Ba6Mo3O14 (P3) | r2SCAN+U | NN Mo–O separation 1.77 Å | NN Ba–O separation 2.58 Å
GaGeLaZn2 (Imm2) | DFT (r2SCAN) (remark: metallic, and in good metals electrons carry most of the heat) | carrier thermal conductivity at 300 K according to the Wiedemann–Franz law 20 W/m-K | bulk/shear modulus ratio 1.90 | longitudinal sound velocity v_L 4.37 km s⁻¹ | transverse sound velocity 2.43 km s⁻¹ | average sound velocity 2.71 km s⁻¹ | Debye characteristic temperature 299 K | κ_min 0.71 W/m-K
Cr2O6Re (P42/mnm) | r2SCAN+U | elastic tensor component C11 306 GPa | elastic tensor component C12 207 GPa | elastic tensor component C13 161 GPa | elastic tensor component C33 489 GPa | elastic tensor component C44 130 GPa | elastic tensor component C66 227 GPa
Co2Ga2La (I4/mmm) | DFT (r2SCAN) | calculated VBM–CBM gap 0.00 eV
As6Ce2Sr3U (C2/m) | r2SCAN+rVV10 | mean Sr Bader volume 19.9 Å^3 | mean Ce Bader volume 21.2 Å^3 | mean U Bader volume 21.4 Å^3 | mean As Bader volume 36.1 Å^3
LuZn2 (Imma) | DFT (r2SCAN) | Lu 5d projected DOS at the Fermi level (states/eV per Lu atom) 0.88 | Lu 4f projected DOS at the Fermi level (states/eV per Lu atom) 0.001 | Zn 3d projected DOS at the Fermi level (states/eV per Zn atom) 0.012
Sr2NpO2N2 (I4/mmm) | DFT (r2SCAN) | abs(m_spin) on Np (SOC) 1.09 μ_B
Ba2In2SnN4 (C2/c), no spin | DFT (r2SCAN) | average volume per atom 19.6 A^3/atom
GaNi14Zn (Amm2) | r2SCAN with spin–orbit coupling | MAE/V 0.25 MJ/m³ | magnetic hardness parameter κ 0.99 | theoretical (BH)_max 65 kJ/m³ | magnetization due to electron spin 0.57 T
Mg2Al3TiS8 (R-3m) | DFT (r2SCAN) | heat capacity per unit mass at constant volume and 298 K 0.700 kJ/(kg K)
AsBa2GaSn (P21/m) | HSE06 with spin–orbit coupling | thermopower S at 600 K (undoped, direction of third-highest electrical conductivity) -72 uV/K | thermopower S at 900 K (undoped, direction of third-highest electrical conductivity) -95 uV/K
HfZr2NbO8 (I4/mmm) | MACE-MPA-0 (machine-learned potential) | bulk elastic modulus 245 GPa
argentic oxide (111) (P21/c), terminated by O over 2 Ag | DFT (r2SCAN) | azimuthally averaged tensile surface stress 1.3 N/m
1T-VTe2 (P-3m1) | r2SCAN+D3(BJ) | density of states N(E) averaged over approximately E_F ± 0.4 eV 0.711 states/eV per atom | spin polarization near E_F 72.37 % | largest atomic spin magnetic moment 1.596 μ_B
CaMnO3 (R-3) | r2SCAN+U | bulk elastic modulus 150 GPa; vs expt.: CaMnO3 (orthorhombic perovskite, Pnma): bulk modulus = 195 GPa (300 K, synchrotron powder XRD in diamond anvil cell)
Sc5Ga2Sn2 (Cmce) | DFT (r2SCAN) | reflectivity (450 nm) 43 % | reflectivity (550 nm) 42 % | reflectivity (633 nm) 49 % | reflectivity (650 nm) 51 %
defect chalcopyrite CdAl2S4 (I-4) | r2SCAN+rVV10 | bulk elastic modulus 46 GPa; vs expt.: bulk modulus = 44.6 GPa (tetragonal)
CuNaS (P63/mmc) | DFT (PBEsol) | elastic constant C13 19.23 GPa | elastic constant C33 49.52 GPa | elastic constant C44 17.39 GPa | Poisson's ratio (Voigt–Reuss–Hill average) 0.274 | isotropic aggregate V_P 4.903 km s⁻¹ | transverse sound velocity v_t of the polycrystalline aggregate 2.738 km s⁻¹
C5H11F4N2P (P-1) | r2SCAN+rVV10 | occupation n_2p per C atom 2.9 | centre of gravity of the occupied C 2p states with respect to the top of the valence band -5.35 eV | occupation n_1s per H atom 0.7 | centre of gravity of the occupied H 1s states with respect to the top of the valence band -5.10 eV | occupation n_3p per P atom 1.5 | centre of gravity of the occupied P 3p states with respect to the top of the valence band -7.31 eV
amorphous TeO2, Mo on Te's site, mean over sites | DFT (r2SCAN) (remark: the same calculation in HSE06 failed its lab check; a learned potential made the glass) | ε(2+/+) − E_v 1.87 eV | ε(+/0) − E_v 1.74 eV | ε(0/-) − E_v 2.33 eV | ε(2+/0) − E_v 1.81 eV | ε(+/-) − E_v 2.04 eV | ε(2+/-) − E_v 1.98 eV
tricobalt nitride (P6322), point defect As_{Co}, 1 in 18 | MACE-MPA-0 (machine-learned potential) | substitutional energy 0.55 eV
CuNdS2 (P21/c), point defect V_{Nd} | r2SCAN with HSE06 band edges (remark: 4f levels left out) | ε(+/-) − E_v 0.17 eV | E_c − ε(+/-) 1.89 eV | ε(-/3-) − E_v 0.61 eV | E_c − ε(-/3-) 1.45 eV
Nb2Ta3W3 (Immm) | DFT (r2SCAN) | calculated VBM–CBM gap 0.00 eV
Cu3Sc (R-3m) | DFT (r2SCAN) | ħω_p (intraband, unscreened) 4.34 eV | smallest principal value of unscreened ħω_p 4.13 eV | lowest plasmon frequency 12.62 eV | negative of the ratio of the real to the imaginary part of the permittivity at 633 nm 0.56 | absorptance averaged over the solar spectrum in the opaque limit 33 % | daylight transmittance of a 10 nm film 36 %